First-principles data

Cs2AuICl6 (I4/mmm, No. 139) by r²SCAN+rVV10 → valence-band separation Ev1 − Ev2 1.40 eV
GaInPAs (I-4m2, No. 119) by MACE-MPA-0 (machine-learned potential) → average volume per atom 25.2 Å³ per atom
La2Ir4SnSi3 (P-4m2, No. 115) by r²SCAN → shear modulus 67.5 GPa, Young modulus 179 GPa, negative ratio of transverse to axial strain 0.32, density 11.2 g/cc, hydrostatic bulk modulus 168 GPa, A^U 0.09
tellurium(VI) oxide (Im-3, No. 204) by a fit to the RPA's screening (on r²SCAN's bands) → screening parameter μ 1.39 Å⁻¹
CsRhTeO6 (P312, No. 149) by r²SCAN → distance between the nearest tellurium and oxygen atoms 1.95 Å, distance between the nearest rhodium and oxygen atoms 1.96 Å, distance between the nearest cesium and oxygen atoms 3.07 Å
Hf2N2Se (P63/mmc), Cr on Hf's site by r²SCAN with HSE06 band edges → zero-phonon line energy E_ZPL for capture of an electron by the defect with charge 0 0.82 eV, Franck–Condon shift for electron capture at charge 0 0.63 eV, avg. phonon energy (e⁻ capture at q = 0) 61 meV, HR factor S, lower limit (e⁻ capture, charge state 0) 10.3, classical NMP barrier (e⁻ capture, initial charge state 0) 0.02 eV
TiAl2 (Cmmm, No. 65), -1% biaxial strain in the (100) plane by r²SCAN → cell parameter a 3.938 Å, lattice constant b 11.96 Å, unit-cell edge length c 3.950 Å, density 3.636 g/cc, ⟨dNN⟩ 2.713 Å, min. Al–1NN distance 2.706 Å; vs experiment: TiAl2 (Cmmm): a = 3.959, b = 12.094, c = 4.032 Å (diffraction, on the paper's own axes); unstrained TiAl2 (I41/amd): density 3.512 g/cm³ (X-ray density)
Na14Cd2O9 (P-3), C on O's site, site 6g at 0.04 0.69 0.66, in the growth that favours it most by r²SCAN with HSE06 band edges (remark: further charges may be stable) → ΔEf(q = +2) with the Fermi energy at the VBM 1.73 eV, ΔEf(q = +1) with the Fermi energy at the VBM 3.90 eV, ΔEf(q = 0) with the Fermi energy at the VBM 6.25 eV, ΔEf(q = -1) with the Fermi energy at the VBM 9.29 eV